First-principles data

anisotropic Eliashberg theory in r2SCAN predicts that Mo5B6 [Cmmm] has a superconducting temperature by anisotropic Eliashberg theory in r2SCAN, with any correction for spin-orbit coupling of 9.3 K.

r2SCAN predicts that Ga$_{3}$In$_{2}$Zn$_{2}$ [C2/m, No. 12] has an interband ε2 (3 eV) of 6.5 and an interband ε2 (5 eV) of 1.3.

the study of a defect (r2SCAN, along one configuration coordinate) gives a nitrogen substitutional on oxygen in scheelite-type hafnium germanate a width of the defect's emission band at half its height, at 300 K of 0.69 eV and a defect's Huang-Rhys factor of 23.8.

r2SCAN+rVV10 gives La$_{6}$Sb$_{3}$Se$_{2}$Te [C2/m, No. 12] a field gradient Vzz (Te) of -3.23 ×10²¹ V/m², a field gradient's asymmetry (Te) of 0.61, a field gradient Vzz (Se) of -1.91 ×10²¹ V/m² and a field gradient's asymmetry (Se) of 0.50.

r2SCAN predicts that Cu$_{4}$Ga$_{2}$ScZr [P-6m2, No. 187] has an interband ε2 (0.5 eV) of 27, an interband ε2 (0.75 eV) of 34, an interband ε2 (1 eV) of 20, an interband ε2 (1.25 eV) of 16, an interband ε2 (1.5 eV) of 18 and an interband ε2 (2 eV) of 17.

r2SCAN+rVV10 gives K$_{2}$Pu$_{2}$S$_{6}$Sn [C2/m, No. 12] a computed least direct gap of 0.25 eV and a computed band gap with spin-orbit coupling of 0.00 eV.

r2SCAN predicts that GaLaNi(211) [Pnma, No. 62] (non-spin-polarized) (remark: perhaps lowered by a distortion) has a surface energy of 1.02 J/m2.

r2SCAN predicts that a-Fe$_{73}$B$_{22}$W$_{5}$ (remark: a learned potential made the glass) has a harmonic heat capacity (100 K) of 0.205 J/(g K), a harmonic heat capacity (150 K) of 0.293 J/(g K), a harmonic heat capacity (200 K) of 0.347 J/(g K), a harmonic heat capacity (250 K) of 0.382 J/(g K), a harmonic heat capacity (300 K) of 0.405 J/(g K) and a harmonic heat capacity (400 K) of 0.432 J/(g K).

In the lab, InSb (F-43m) shows a volume of 33.98 Å³/atom (diffraction). SCAN gives InSb (indium antimonide) a volume of 34.8 Å³/atom.

Experimentally, undoped AgInTe2 (I-42d) has a band gap of 1.0 eV (approximate). HSE06 predicts that a cobalt substitutional on silver in AgInTe$_{2}$ (silver indium telluride) [I-42d, No. 122] (substituted fraction x = 1/8) (remark: doubtful: the moment doesn't fit the electron count, so bands are partly filled on this k-mesh) has a computed widest gap near the Fermi level of 0.541 eV, a computed gap between filled and empty levels of 0.000 eV, a net spin moment of the cell of 2.25 μB and a largest spin moment on one atom of 2.082 μB.

HSE06 gives a cobalt substitutional on hafnium in ordered Hf$_{0.5}$Zr$_{0.5}$O$_{2}$ [P-1, No. 2] (remark: further charges may be stable) an emission width at 300 K (electron capture at charge -1) of 0.68 eV.

r2SCAN gives AgCMnY$_{2}$ [P4/mmm, No. 123] an interband ε2 (0.5 eV) of 42, an interband ε2 (0.75 eV) of 29, an interband ε2 (1 eV) of 22, an interband ε2 (1.25 eV) of 19, an interband ε2 (1.5 eV) of 12 and an interband ε2 (2 eV) of 10.

r2SCAN gives β-alane (calculated at 600 K) a frequency below which heat is carried in 100 nm grains (50%) of 123 cm-1 and a frequency below which heat is carried in 100 nm grains (90%) of 240 cm-1.

r2SCAN+rVV10 with HSE06 band edges gives the CdSe (10-10) [P6$_{3}$mc]/LaCuO$_{2}$ (01-12) [R-3m] interface a valence offset (film less substrate) of 0.28 eV and a conduction offset (film less substrate) of -2.08 eV.

r2SCAN+rVV10 gives In2ZrS3 [P21/m] a nearest neighbours (Zr–S) of 2.51 Å and a nearest neighbours (In–S) of 2.76 Å.

Experimentally, Ag5BiO4 (P21/c) has a volume of 16.38 Å³/atom (diffraction). HSE06 predicts that Ag$_{5}$BiO$_{4}$ [P2$_{1}$/c, No. 14] has a volume of 17.1 Å³/atom.

r2SCAN gives a complex of a magnesium substitutional on silicon and hydrogen at an interstitial site in 4H-silicon carbide [P6$_{3}$mc, No. 186] a transition level above valence band (+1/0) of 0.00 eV and a transition level above valence band (0/-1) of 0.42 eV.

r2SCAN+SOC gives AlCdNpO$_{6}$ [P-31c, No. 163] a valence spin splitting of 0.00 meV, a valence spin splitting coefficient α of 0.00 eV Å, a conduction spin splitting of 0.00 meV and a conduction spin splitting coefficient α of 0.00 eV Å.

r2SCAN predicts that Au$_{5}$BiMg [P4/mmm, No. 123] has a mean interband ε2 from 800 to 2500 nm of 60.

r2SCAN gives the (010) surface of NbSi [Cmcm] (ending in Si over Nb) a tensile surface stress averaged over directions of 4.3 N/m.

r2SCAN predicts that TiTa2Ir9 [P4/mmm] has a nearest neighbours (Ta–Ir) of 2.73 Å, a nearest neighbours (Ir–Ir) of 2.74 Å and a nearest neighbours (Ti–Ir) of 2.74 Å.

r2SCAN predicts that Ti2V2N3 [C2/m] has an elastic constant (C11) of 371 GPa, an elastic constant (C12) of 135 GPa, an elastic constant (C13) of 203 GPa, an elastic constant (C22) of 458 GPa, an elastic constant (C23) of 102 GPa and an elastic constant (C33) of 413 GPa.

r2SCAN gives Na$_{2}$HPO$_{4}$·H$_{2}$O [P-1, No. 2] a mean on site force constant (Na) of 55 N/m, a mean on site force constant (H) of 248 N/m, a mean on site force constant (P) of 1033 N/m and a mean on site force constant (O) of 399 N/m.

PBEsol predicts that Cu substituting for Ni (5-fold site) in Y2CoNi3As4 [C222] (1 in 9) (remark: doubtful: it relaxed to a cell whose proportions differ from the given one's by over 8%) has a substitution energy of 0.92 eV.

r2SCAN+U gives Cu$_{3}$F$_{4}$K$_{2}$O$_{12}$P$_{4}$ [P2$_{1}$/c, No. 14] an energy above hull of 0.0 meV/atom and a density of 3.43 g/cm³.

r2SCAN gives InK$_{2}$Sb(111) [Cmcm, No. 63] a surface energy of 0.01 J/m2.

r2SCAN gives Au$_{2}$IrLa$_{4}$ [C2/m, No. 12] a states at the Fermi level per eV per atom of its element (La 5d) of 1.07, a states at the Fermi level per eV per atom of its element (La 4f) of 0.10, a states at the Fermi level per eV per atom of its element (Ir 5d) of 0.14 and a states at the Fermi level per eV per atom of its element (Au 5d) of 0.061.

r2SCAN with HSE06 band edges gives an antimony interstitial in Cu$_{3}$S$_{4}$Sb [Pmn2$_{1}$, No. 31] (remark: further charges may be stable) a transition level above valence band (+2/+1) of 0.40 eV and a transition level below conduction band (+2/+1) of 0.07 eV.

r2SCAN predicts that AgF$_{6}$GaMg [P-31c, No. 163] has a vibrational free energy (50 K) of 52 meV/atom, a vibrational free energy (100 K) of 49 meV/atom, a vibrational free energy (200 K) of 36 meV/atom, a vibrational free energy (298 K) of 14 meV/atom, a vibrational free energy (600 K) of -92 meV/atom and a vibrational free energy (1000 K) of -289 meV/atom.

r2SCAN predicts that Ba2Eu(AsO4)2 [R-3m] has an electrons per atom (filled shells, Ba 5p) of 5.9, a band centre from the valence band top (filled shells, Ba 5p) of -14.82 eV, an electrons per atom (filled shells, Eu 5d) of 0.7, a band centre from the valence band top (filled shells, Eu 5d) of -6.58 eV, an electrons per atom (filled shells, Eu 4f) of 7.0 and a band centre from the valence band top (filled shells, Eu 4f) of -0.09 eV.

HSE06 predicts that GaRh$_{3}$ [I4/mmm, No. 139] has a computed band gap of 0.00 eV.

r2SCAN gives ClF$_{2}$NaSn [P2$_{1}$/m, No. 11] a formation energy of -2.29 eV/atom.